First-principles data

cubic SrH2 (Fm-3m); r2SCAN+rVV10, averaged at 300 K; mean hole mass: 0.38 mₑ
AuGa2 (Fm-3m); DFT-r2SCAN; elastic constant C44: 26.24 GPa; Drude plasma energy (mean over directions): 7.707 eV; resistivity times mean free path, ρλ (mean over directions): 10.58 10⁻¹⁶ Ω m²; Poisson's ratio (Hill average): 0.399; longitudinal speed of sound in a polycrystal: 3.345 km/s; transverse speed of sound in a polycrystal: 1.369 km/s
SbBN2 (P-4m2); DFT-PBEsol; density: 6.438 g/cm³; mean distance to the nearest neighbour: 1.785 Å; lattice constant a: 2.823 Å; lattice constant c: 5.198 Å; mean distance from the Sb site to its 4 nearest neighbours: 2.301 Å
orthorhombic ordered Hf0.5Ti0.5Cl2 (Pmmn), temperature: 300; r2SCAN+D4; lattice thermal conductivity in r2SCAN with dispersion forces at 300 K in the best direction: 29.5 W/(m K); ratio of the lattice thermal conductivity in r2SCAN with dispersion forces at 300 K in the best direction to that in the worst: 27.4; mean lattice thermal conductivity with one isotope of each element at 300 K by the Boltzmann equation in r2SCAN: 17.53 W/(m K); mean width of the phonons, as a share of their frequency, in r2SCAN with dispersion forces at 300 K: 0.5 %; share of the heat-carrying phonons' scattering that is by four-phonon collisions at 300 K by the Boltzmann equation in r2SCAN: 3 %; free path beyond which half of the heat is carried at 300 K by the Boltzmann equation in r2SCAN: 81.9 nm
tetragonal NaMgP (P4/nmm); DD-r2SCANH; excess of the least direct gap over the band gap by DD-r2SCANH: 0.00 eV
orthorhombic Lu3Ir (Pnma); r2SCAN, from the Fermi surface; mean plasma frequency: 2.21 eV
tetragonal Ba2TaO4 (I4/mmm); DFT-r2SCAN; net magnetic moment: 0.0 μB/atom
PtAg2 (P-3m1); DFT-r2SCAN; density of states within about 0.2 eV of the Fermi level: 0.339 states/eV per atom; mean Fermi velocity: 9.368 10⁵ m/s; Drude plasma energy (mean over directions): 7.140 eV; Drude plasma energy (in the basal plane): 7.728 eV; Drude plasma energy (along c): 5.788 eV; resistivity times mean free path, ρλ (mean over directions): 9.477 10⁻¹⁶ Ω m²
monoclinic HgSnF8 (C2/m); DFT-HSE06; theoretical band gap: 3.6 eV
rhombohedral La2CBr2 (R-3m); r2SCAN with independent particles and rev-vdW-DF2's gap; electronic permittivity by independent particles: 8.85; spread of the onset of absorption between polarisations: 0.56 eV
tetragonal GaAl2N3 (I4/mmm), (100) plane strained biaxially by -1.5%; DFT-r2SCAN; theoretical band gap: 3.5 eV; vs experimental value: GaAl2N3 (alloy, P63mc): band gap 4.87 eV (film, optical transmittance and reflectance)
tetragonal BaPbF4 (P4/mmm); DFT-HSE06; theoretical band gap: 5.4 eV
rhombohedral B2NP (R3m); DFT-r2SCAN; theoretical smallest direct gap: 1.624 eV
monoclinic MgZr2N3 (C2/m); DFT-PBEsol; volume: 11 Å³/atom
CuNiAl3 (P3m1); DFT-PBEsol; bulk modulus: 130 GPa
tetragonal Lu2O2(SO4) (I-42m); DFT-r2SCAN; density: 7.32 g/cm³; energy above competing phases: 48 meV/atom; cohesive energy: 6.02 eV/atom